formula & symmetry & case & experimental value & functional & remark & result \\
\hline
Ba$_{6}$NiIn$_{2}$ & P2$_{1}$/c & - & - & DFT-r2SCAN & - & DOS at the Fermi level 0.61 per eV per atom \\
LaCuSe$_{2}$ & R-3m & - & LaCuSe2 (P21/c): volume 23.06 Å³/atom (diffraction) & rev-vdW-DF2 & - & atomic volume 33.8 Å³/atom \\
Y$_{8}$CuSe$_{7}$ & Fm-3m & - & - & DFT-r2SCAN & - & mean Bader atomic volume of yttrium 16.3 Å3; mean Bader atomic volume of copper 31.0 Å3; mean Bader atomic volume of selenium 32.0 Å3 \\
CaZrBi$_{2}$ & R-3m & - & - & HSE12s & - & C13 39.42 GPa; C33 81.13 GPa; C44 41.89 GPa; Poisson's ratio from the Hill-averaged bulk and shear moduli 0.262; aggregate compressional wave velocity V$_{P}$ 3.490 km/s; shear sound speed (polycrystalline) 1.983 km/s \\
YMn4C3 & Pm & - & - & DFT-r2SCAN & - & atomic volume 12.0 Å³/atom \\
PdPuOTe$_{2}$ & P4/nmm & - & - & DFT-r2SCAN & - & net magnetization 0.90 μB per atom \\
NaRuP2O7 & C2 & - & - & DFT-r2SCAN & - & magnetic ordering temperature in the mean-field approximation 2.9 K; paramagnetic Curie–Weiss temperature 2.9 K \\
BaCaLa & P4/nmm & - & - & DFT-r2SCAN & - & density ρ 3.60 g/cm3 \\
GaAl$_{2}$N$_{3}$ & Cc & aluminum on the gallium site, growth conditions giving the lowest defect formation energy & - & r2SCAN with HSE06 band edges & - & formation energy for E$_{F}$ in the middle of the band gap -0.01 eV \\
Mo$_{5}$Al & C2/m & - & - & DFT-PBEsol & - & Debye temperature from elastic wave velocities 462.4 K \\
La$_{4}$GeSb$_{2}$ & I-42d & - & - & r2SCAN+rVV10 & - & single-crystal elastic constant C11 102 GPa; single-crystal elastic constant C12 35.7 GPa; single-crystal elastic constant C13 20.9 GPa; single-crystal elastic constant C33 93.1 GPa; single-crystal elastic constant C44 23.0 GPa; single-crystal elastic constant C66 28.3 GPa \\
bixbyite In2O3 & Ia-3 & Ru on In's site, site 8a at 0 0 0 & - & r2SCAN with HSE06 band edges & further charges may be stable & no-phonon line energy for hole trapping by the defect in charge state +1 1.66 eV; Franck–Condon shift for hole capture at charge +1 0.54 eV; avg. phonon energy (h⁺ capture at q = +1) 64 meV; lower bound to the Huang-Rhys S factor for hole capture at a centre in charge state +1 8.5; classical barrier for nonradiative hole capture in charge state +1 0.57 eV; luminescence peak if a centre of charge +1 captures a hole radiatively 1.11 eV \\
Ti$_{2}$Si & Immm & (0 5 1) face & - & DFT-r2SCAN & - & work function Φ 4.17 eV \\
Hf$_{3}$Zr$_{5}$S$_{4}$ & Cm & - & - & optPBE-vdW & - & mean density of states in a window of roughly ±0.4 eV centred on E$_{F}$ 0.406 states/eV per atom; enthalpy of mixing ΔH$_{mix}$ from the P-3m1 end members Zr$_{2}$S and Hf$_{2}$S 0.150 meV per atom \\
MgZnSe$_{2}$ & P-4m2 & magnesium self-interstitial & - & r2SCAN+rVV10 with HSE06 band edges & further charges may be stable & (+2/0) defect level above the top of the valence band 2.17 eV; (+2/0) defect level below the bottom of the conduction band 0.77 eV \\
Cu$_{2}$AlBSe$_{4}$ & I-4 & copper on the aluminum site, growth conditions giving the lowest defect formation energy & - & r2SCAN with HSE06 band edges & - & formation energy in the -2 charge state with the Fermi level at the valence band maximum 2.21 eV; formation energy in the -3 charge state with the Fermi level at the valence band maximum 5.43 eV; formation energy in the -4 charge state with the Fermi level at the valence band maximum 8.07 eV \\
Y$_{3}$Co$_{3}$Ga$_{8}$ & Immm & (0 0 1) face & - & DFT-r2SCAN & - & work function Φ 3.74 eV \\
1T-NbTe2 & P-3m1 & - & NbTe2 (C2/m): volume 26.20 Å³/atom (diffraction) & r2SCAN+rVV10 & - & atomic volume 27.2 Å³/atom \\
La$_{5}$As$_{4}$Bi & I4/mmm & uniaxial [110] strain of -1% & - & DFT-r2SCAN & - & average lateral strain 0.133 % \\
yttrium orthochromite (YCrO$_{3}$) & R-3c & - & - & r2SCAN + spin-orbit coupling & - & local orbital moment on Cr for spin quantisation along the c axis -0.025 μ_B; m$_{orb}$(Cr) for M ∥ a -0.022 μ_B \\
Fe$_{3}$As & Pm-3n & - & - & MACE-MPA-0 (machine-learned potential) & - & incompressibility 193 GPa \\
BiInTe & Pbam & - & - & G0W0@r2SCAN (with r2SCAN's spin-orbit coupling added) & - & calculated spin-orbit-corrected G0W0 minimum direct gap 0.36 eV; calculated difference between the direct and fundamental band gaps (G0W0+SOC) 0.01 eV \\
NiCu$_{3}$ & Cmmm & (0 0 1) face, a half layer of NiCu termination above 2 Cu & - & DFT-r2SCAN & - & half the trace of the surface stress tensor (tensile positive) 1.8 N/m \\
Ba$_{6}$AsP$_{3}$ & R3 & - & - & r2SCAN+rVV10 & - & dE_g/dP 81.3 meV/GPa; calculated volumetric deformation potential of the energy gap -2.32 eV; calculated direct band gap deformation potential ∂E$_{g}$,dir/∂ln V -2.04 eV; incompressibility K 28.6 GPa \\
NaCdAs & Pnma & - & - & HSE06 + spin-orbit coupling & - & intrinsic carrier concentration n$_{i}$ at T = 300 K 5.1e+16 per cm³; intrinsic carrier concentration n$_{i}$ at T = 600 K 7.8e+17 per cm³; intrinsic carrier concentration n$_{i}$ at T = 900 K 2.8e+18 per cm³ \\
wurtzite GaN & P63mc & Be on Ga's site next to Li on Ga's site & - & DFT-HSE06 & the host may rearrange around Be_Ga–Li_Ga(+1); the host may rearrange around Be_Ga–Li_Ga(0) & (+1/0) defect level above the top of the valence band 0.19 eV; (+1/0) defect level below the bottom of the conduction band 3.01 eV \\
CoSb3 & Pnnm & - & CoSb3 (skutterudite, Im-3): bulk modulus 82 GPa (298 K, 95% dense) & DFT-r2SCAN & - & incompressibility 69 GPa \\
LaFe3Al2 & P6/mmm & - & - & DFT-r2SCAN & metallic, and in good metals electrons carry most of the heat & Pugh ratio (K/G) 1.60; longitudinal speed of sound 5.40 km/s; transverse wave speed c$_{T}$ 3.16 km/s; mean sound velocity v$_{m}$ 3.50 km/s; θ$_{Debye}$ 407 K; minimum lattice contribution to the thermal conductivity 0.99 W m-1 K-1 \\
zirconium oxide (ZrO$_{2}$) & Pca2$_{1}$ & - & ZrO2 (monoclinic, P21/c): formation enthalpy -1080 kJ/mol (298 K) & DFT-r2SCAN & - & enthalpy of formation -3.74 eV atom⁻¹ \\
double perovskite barium indium tantalate & - & indium vacancy, growth conditions giving the lowest defect formation energy & - & r2SCAN with HSE06 band edges & - & formation energy in the 0 charge state with the Fermi level at the valence band maximum 4.65 eV; formation energy in the -3 charge state with the Fermi level at the valence band maximum 8.22 eV \\
Ba$_{2}$CaRh & Immm & - & - & r2SCAN+rVV10 & - & single-crystal elastic constant C11 34.0 GPa; single-crystal elastic constant C12 12.0 GPa; single-crystal elastic constant C13 9.5 GPa; single-crystal elastic constant C22 44.9 GPa; single-crystal elastic constant C33 16.3 GPa \\
AgMg$_{2}$GaTe$_{4}$ & I-42m & magnesium-site nickel & - & r2SCAN+rVV10 with HSE06 band edges & - & emission linewidth at 300 K for hole capture by the -1 charge state 0.20 eV \\